## W$_3$Cr$_5$ (No. 123)
PET-OMat-S (machine-learned potential) results
average volume per atom: 13.4 Å³/atom

## C17H12BrCl4NO2 (P21)
r2SCAN+rVV10 results
electron occupation of the 2p subshell per carbon atom: 2.7
DOS-weighted average of E − E$_{VBM}$ over occupied C 2p states: -4.98 eV
electron occupation of the 1s subshell per hydrogen atom: 0.7
DOS-weighted average of E − E$_{VBM}$ over occupied H 1s states: -5.81 eV
electron occupation of the 2p subshell per oxygen atom: 4.4
DOS-weighted average of E − E$_{VBM}$ over occupied O 2p states: -4.08 eV

## NiPtAu2 (R3m)
r2SCAN results
formation enthalpy: 0.01 eV per atom

## Ti$_2$TaIr$_3$ (No. 51)
r2SCAN results
Ta quadrupolar coupling constant C$_Q$ (absolute value): 471 MHz
highest NQR transition frequency for Ta: 99.4 MHz

## La$_6$BO$_6$N$_3$ (No. 63), neutral vacancy on the N sublattice, N-rich growth conditions, 4c site at fractional coordinates (0, 0.7, 0.25)
r2SCAN results
formation energy E$_f$: 3.03 eV

## amorphous Ta$_{0.58}$Ge$_{0.25}$Zn$_{0.09}$Al$_{0.08}$O$_x$
r2SCAN+rVV10 results
remark: a learned potential made the glass
mass per unit volume: 6.42 g cm⁻³

## VNiPt4 (Cmmm)
r2SCAN results
Curie temp.: 147 K
magnetic transition temperature (MFA): 167 K
paramagnetic Curie–Weiss temperature: 167 K
bandwidth of the spin-wave dispersion: 137 meV

## BiCo$_2$GaO$_5$ (No. 39)
r2SCAN+U+rVV10 results
formation enthalpy: -1.40 eV per atom

## tin disulfide (0001) deposited on cesium zirconium chloride (111)
r2SCAN+rVV10 results
work of separation W$_{sep}$: 0.244 J m⁻²
minimum interfacial distance: 3.74 Å
interface dipole: 0.136 eV

## RuIr$_3$ (No. 12)
PBEsol results
N(E) within ~0.4 eV of E$_F$: 0.898 states/eV per atom

## Ti$_2$AlC (0001) deposited on RbSmO$_2$ (0001)
r2SCAN+rVV10 results
minimum interfacial distance: 4.14 Å
interface dipole: 3.12 eV

## AuGeS (Pmn21), at 300 K
r2SCAN results
remark: metallic, and in good metals electrons carry most of the heat; the lattice part leaves out scattering by electrons, so may be too high
lattice component of thermal conductivity (κ$_l$): 3.2 W/(m K)
κ$_L$ (isotopically pure): 3.2 W/(m K)
lattice thermal conductivity including grain-boundary scattering (100 nm grains): 2.3 W/(m K)
lattice thermal diffusivity α$_L$: 1.7 mm²/s
isochoric volumetric heat capacity: 1.93 MJ/(m³ K)
anharmonic linewidth/frequency (heat-capacity-weighted, %): 2.2

## Li2NiW2O8 (P-1)
r2SCAN+U results
remark: Some of its fitted couplings may be false, so none of these values can be relied on
mean local plus induced spin moment per Ni atom: 2 μB

## ferric vanadate (No. 2)
r2SCAN+U+rVV10 results
formation enthalpy: -2.05 eV per atom

## L12-ordered Fe$_3$Pt, +1% (111) biaxial strain, out-of-plane dimension fixed
r2SCAN results
remark: doubtful: the average over energy may be far from the value at the Fermi level itself, and can even change the other way
N(E) within ~0.2 eV of E$_F$: 0.926 states/eV per atom

## triclinic Cd6 S1 Se1 Te8 Zn4 (P1, no. 1)
r2SCAN results
unit cell dimension a: 7.653 Å
unit-cell parameter b: 8.856 Å
c lattice constant: 9.937 Å
theoretical density: 5.586 g cm⁻³
average nearest-neighbor distance ⟨d$_{NN}$⟩: 2.606 Å
minimum first-shell distance around S: 2.352 Å

## Ca$_2$LaCu$_2$Zn$_2$Si$_4$ (No. 71)
r2SCAN results
average interband ε₂ between 800 and 2500 nm: 24

## Mn$_4$AlSnC$_2$ (No. 187), Sn-119 Moessbauer spectrometry
r2SCAN results
Sn Mössbauer isomer shift with respect to CaSnO$_3$ or SnO$_2$: 2.12 mm/s
electric quadrupole splitting at the tin nucleus: 1.23 mm/s
principal component of the electric field gradient at the tin site: -14.9 ×10²¹ V/m²
EFG asymmetry (Sn): 0.00

## Cu$_6$Sn$_5$ (No. 15)
AM05 results
B$_0$: 95 GPa
experiment: bulk modulus 84.4 GPa (ultrasonic pulse-echo)

## Ba$_2$TeSe$_5$ (No. 8), T = 300 K
r2SCAN+rVV10 results
100 × F$_{cubic}$/F$_{harmonic}$ at classical thermal displacements: 25
4ph percentage of the scattering rate of heat-carrying modes: 9
percentage of lattice thermal conductivity from wave-like tunnelling: 14

## Sc$_2$Mg$_3$Pb$_3$(10$\bar{1}$2) surface (No. 193)
r2SCAN results
work function Φ: 3.93 eV

## YMoN3 (C2/c), (110) surface, ending in half a plane of N over Y
r2SCAN results
E$_{surf}$: 1.08 J m⁻²

## TmFe5P3 (Pnma)
r2SCAN results
DOS at E$_F$: 0.46 per eV per atom

## Zr$_6$Os$_7$Ga$_{16}$ (No. 225)
r2SCAN results
Zr 4d PDOS at E$_F$ (states/eV/Zr atom): 0.67
Os 5d PDOS at E$_F$ (states/eV/Os atom): 0.55
Ga 4s PDOS at E$_F$ (states/eV/Ga atom): 0.043
Ga 4p PDOS at E$_F$ (states/eV/Ga atom): 0.16